Computed values

Compound	Symmetry	Case	Functional	Remark	Result	lab value
rock salt calcium monotelluride	-	electron transport	HSE06 + SOC	-	thermopower S with 1e+18 carriers/cm³ at 600 K -568 uV/K; thermopower S with 1e+19 carriers/cm³ at 600 K -371 uV/K; thermopower S with 1e+20 carriers/cm³ at 600 K -184 uV/K; thermopower S with 1e+21 carriers/cm³ at 600 K -55 uV/K	-
cubic BN(100) deposited on tetragonal Zn3P2(001)	-	-	r2SCAN+rVV10	-	interface separation energy 2.01 J/m2; minimum interfacial distance 1.82 Å; dipole potential step across the interface 2.85 eV	-
AlInCu2Ni2Ti2	P-4m2, #115	Cu(Ti)^0 (14-fold site), 32 atoms per supercell	HSE06	-	density of electronic states g(E) within roughly 0.4 eV on either side of the Fermi level 0.338 states/eV per atom	-
PdScLiGe	F-43m, #216	absolute temperature 300 K	r2SCAN	-	phononic part of the thermal conductivity 7.0 W/mK; κL (isotopically pure) 7.3 W/mK; κ_lat (grain size 100 nm) 4.9 W/mK; lattice thermal diffusivity (D_lat) 2.9 mm²/s; heat capacity at constant volume (Cv) 2.44 MJ/(m³ K); heat-capacity-weighted mean anharmonic linewidth relative to frequency (%) 1.0	-
Ca6GaN5	P63/mcm	(0001) surface, ending in half a plane of Ca over 2 N, from the bulk band edges	HSE06	The ionisation energy lies outside the usual range, so it may be wrong	conduction band minimum below the vacuum level 0.69 eV	-
ScVO4	P-1	-	r2SCAN	-	theoretical band gap 3.61 eV	ScVO4 (I41/amd): optical gap 3.49 eV (77 K, lowest band of the luminescence excitation spectrum)
RhIn on AlN(000-1)	-	-	r2SCAN	-	interfacial energy 2.15 J/m2	-
RhMgY2O6	P21/c, #14	-	r2SCAN	-	Y 4d orbital occupancy per atom 1.2; band center ε_4d − E_VBM of occupied Y states -3.70 eV; Rh 4d orbital occupancy per atom 7.0; band center ε_4d − E_VBM of occupied Rh states -3.32 eV; O 2p orbital occupancy per atom 5.0; band center ε_2p − E_VBM of occupied O states -3.19 eV	-
InCuZr	P63mc, #186	in the ZrAuIn lattice	HSE12s	without LO-TO splitting	ω_max(Γ) 177 cm-1	-
Ag3Zr2	P4/nmm, #129	(1 1 0) surface	r2SCAN	-	surface energy σ 1.44 J/m2	-
MgIn2SnO6	R3	at 300 K	r2SCAN	-	median mean free path Λ of thermal energy carriers 120 nm; median group speed of heat-conducting phonon modes 3.3 km s⁻¹; thermal-conductivity-weighted median phonon lifetime 28 ps	-
Sr2CoP2O8	P21/c, #14	-	r2SCAN+U	-	spontaneous magnetization 0.066 T	-
Ti2NiO5	C2/c, #15	absolute temperature 300 K	r2SCAN+U	-	a-axis lattice thermal conductivity 8.3 W/mK; lattice contribution to the b-axis thermal conductivity 8.3 W/mK; κL,c 9.5 W/mK	-
SrGeBr6	R-3m, #166	-	PET-MAD-S 1.6 (machine-learned potential)	without LO-TO splitting	ω_max(Γ) 223 cm-1	-
lead uranate	Pbcm, #57	Bi(Pb), at the allowed chemical potentials that minimize its formation energy	r2SCAN with HSE06 band edges	further charges may be stable	defect formation energy ΔHD,q (q = +1, EF = EV) -1.46 eV; defect formation energy ΔHD,q (q = 0, EF = EV) 0.35 eV	-
ScSb3Te6	R-3m	Te on Sb's site	r2SCAN+rVV10 with HSE06 band edges	-	(+/-) defect level above the top of the valence band 0.57 eV; (+/-) defect level below the bottom of the conduction band 0.41 eV	-